{"compound": "rutile tin dioxide", "space_group": "P42/mnm", "system": "In dopant on a Sn site", "method": "r2SCAN with HSE06 band edges", "remark": "further charges may be stable", "emission FWHM at room temperature for electron capture in charge state 0 [eV]": 0.62}
{"compound": "Ba4OSe2S", "space_group": "Imma", "method": "r2SCAN+rVV10 shifted to the HSE06 gap", "refractive index along the a axis at 589 nm": 2.27, "refractive index for 589 nm light polarised parallel to the b-axis": 2.29, "refractive index along the c axis at 589 nm": 2.26}
{"compound": "V3Rh", "space_group": "Immm", "method": "r2SCAN meta-GGA", "DOS(E_F) [per eV per atom]": 0.82}
{"compound": "Ca2Ni4Ge3As", "space_group": "P4mm", "method": "r2SCAN meta-GGA", "resistivity × MFP, worst axis [×10⁻¹⁶ Ω m²]": 15.1}
{"compound": "LaFe2SnO6", "space_group": "P1", "method": "r2SCAN+U", "V_zz(La) [×10²¹ V/m²]": 15.6, "(V_xx − V_yy)/V_zz at the La site": 0.30, "La quadrupolar coupling constant C_Q (absolute value) [MHz]": 77.6, "highest zero-field quadrupole resonance frequency of the La nuclei [MHz]": 16.5, "V_zz(Sn) [×10²¹ V/m²]": 3.95, "(V_xx − V_yy)/V_zz at the Sn site": 0.17}
{"compound": "Nb2TiMo", "space_group": "Cmm2", "experimental value": "Nb2TiMo (alloy, Im-3m): electron–phonon coupling constant = 0.55 (by McMillan's formula, McMillan formula from Tc and Debye temperature)", "method": "DFT (PBEsol)", "lowest q = 0 optical phonon frequency ν_opt (minus sign if imaginary) [cm^-1]": 85.43, "λ_e-ph": 1.165, "electronic MFP λ_e (T = 300 K) [nm]": 2.246}
{"compound": "USbTe", "space_group": "P4/nmm", "system": "(100) surface, USbTe-terminated, with USbTe beneath", "method": "r2SCAN+rVV10", "electron work function [eV]": 4.22}
{"compound": "germanium monoxide", "space_group": "Pca21", "experimental value": "GeO (amorphous): refractive index = 1.78", "method": "r2SCAN and r2SCAN+rVV10", "n (E ∥ a)": 2.265, "refractive index n_b (E ∥ b)": 2.254, "refractive index for light polarized along the c axis": 2.274}